Computed values

| Compound | Space group | System | Functional | Remark | Result | lab value |
|---|---|---|---|---|---|---|
| Cr3GeC2 | P63/mmc | - | r2SCAN meta-GGA | - | net magnetic moment μ 0.35 μB per atom | - |
| SmFe2Ge2 | I4/mmm | - | r2SCAN meta-GGA | - | real dielectric function ε1(633 nm) -0.33; imaginary part of the dielectric function at 633 nm 15 | - |
| SrCaPtAu | C2 | - | r2SCAN meta-GGA | - | volume 25.9 A^3/atom | - |
| Sr2TaVO6 | I4/m | - | r²SCAN+U shifted to the HSE06 gap | - | theoretical E_onset − Eg 2.10 eV; lowest photon energy with direct absorption coefficient α_dir ≥ 10 μm⁻¹ 4.27 eV; direct absorption coefficient at 589 nm 0.00 per μm; theoretical maximum power conversion efficiency of a 0.5 μm thick solar cell from direct absorption 0.4 % | - |
| Sr2Ca4GeO8 | I4/mmm | - | DFT (PBEsol) | - | one-third of the trace of the high-frequency dielectric tensor 3.689; static refractive index n(0) averaged over directions 1.921; optical anisotropy Δn (ne − no) 0.006 | - |
| Ta2Co3Rh3 | Pmmm | - | r2SCAN meta-GGA | - | TMF 582 K; θCW 553 K; magnon energy bandwidth 490 meV | - |
| LaMg2GaGe | I4mm | - | r2SCAN meta-GGA | - | theoretical bandgap energy 0.00 eV | - |
| Zr4Ir | I4/m | - | r2SCAN meta-GGA | - | zirconium electric field gradient (Vzz) 4.67 ×10²¹ V/m²; ηQ(Zr) 0.03; magnitude of CQ(Zr) 19.9 MHz; highest NQR transition frequency for Zr 5.96 MHz | - |
| Y3MnO7 | C2221 | - | r²SCAN+U | - | average QTAIM charge of Y 2.24 e; average QTAIM charge of Mn 2.03 e; average QTAIM charge of O -1.25 e | - |
| Am2Bi | I4/mmm | - | r²SCAN+rVV10 | - | ratio of absorption cross-section to particle volume for a small sphere suspended in water at wavelengths of 400 to 700 nm 14 μm²/μm³; ratio of absorption cross-section to particle volume for a small sphere suspended in water at wavelengths of 700 to 1350 nm 9.5 μm²/μm³ | - |
| B1 ZnO | - | - | r2SCAN meta-GGA | - | G 74.6 GPa; tensile modulus 198 GPa; Poisson coefficient 0.33; calculated density 6.96 g cm⁻³; B 193 GPa; universal anisotropy factor AU 0.47 | density = 6.91 g/cm³ (rock salt), bulk modulus = 202.5 GPa (powder, 300 K, high-pressure X-ray diffraction); ZnO (P63mc): shear modulus = 47 GPa, Young's modulus = 122 GPa (single crystal); ZnO (zincite, P63mc): Poisson's ratio = 0.357 |
| Ba2Pd3Sn | R-3m | - | r2SCAN meta-GGA | - | intensity reflection coefficient at 450 nm 42 %; intensity reflection coefficient at 550 nm 43 %; intensity reflection coefficient at 633 nm 46 %; intensity reflection coefficient at 650 nm 48 % | - |
| Y2PdAl3 | P63/mmc | - | r2SCAN meta-GGA | - | volume 19.5 A^3/atom | - |
| Zn5Ga12O2N14 | Imm2 | - | HSEsol | - | E_form -0.59 eV atom⁻¹ | - |
| gallium nitride with an a-P0.7Hf0.3O2.35 overlayer | - | - | dielectric-dependent PBE0 | a learned potential made the glass | theoretical insulator band gap 8.908 eV | - |
| Ge2Sn5C | Pmm2 | - | r2SCAN meta-GGA | - | lowest ω_opt(Γ) (< 0 if imaginary) -44.23 cm^-1 | - |
| CdGa4P4Se | R3m | - | DFT (PBEsol) | without LO-TO splitting | top zone-centre optical mode 367 cm^-1 | - |
| Li2SiS3 | Cmc21 | - | r2SCAN meta-GGA | - | calculated density 1.95 g cm⁻³; energy above the convex hull of competing phases -9 meV atom⁻¹; E_coh per atom 3.99 eV atom⁻¹ | density = 1.97 g/cm³ (equilibrium orthorhombic, calculated from lattice parameters) |
| Na2PtSe2 | Cmc21 | Pt-site Fe, Δμ at the growth limit of lowest defect ΔHf | r²SCAN with HSE06 band edges | - | formation energy with the Fermi level at midgap 0.82 eV | - |
| Sr(SCN)2 | C2/c | N interstitial | HSE06 hybrid DFT | - | transition level ε(0/1+) measured from the VBM 1.42 eV; transition level ε(0/1+) measured down from the CBM 3.59 eV | - |
| BaAl4 | I4/mmm | (101) surface, ending in half a plane of Ba over Al | r2SCAN meta-GGA | - | isotropic part of the surface stress tensor (positive for tension) 1.0 N/m | - |
| ZrMnRuRh | F-43m | - | r2SCAN meta-GGA | - | unscreened free-electron (Drude) plasma energy 3.95 eV; lowest plasmon energy 10.08 eV; opaque-surface solar absorptance α_sol 42 %; luminous transmittance T_lum for a 10 nm thin film 19 %; mean imaginary part of the interband dielectric function from 800 to 2500 nm 41 | - |
| Na2TlPSe4 | I-42m | under an applied pressure of 6 GPa | HSE12s | - | theoretical Eg^dir 2.711 eV | - |
| CrCl3 | C2/m | - | MS2 | - | E_form -1.42 eV atom⁻¹ | formation enthalpy = -136.2 kcal/mol (violet form) |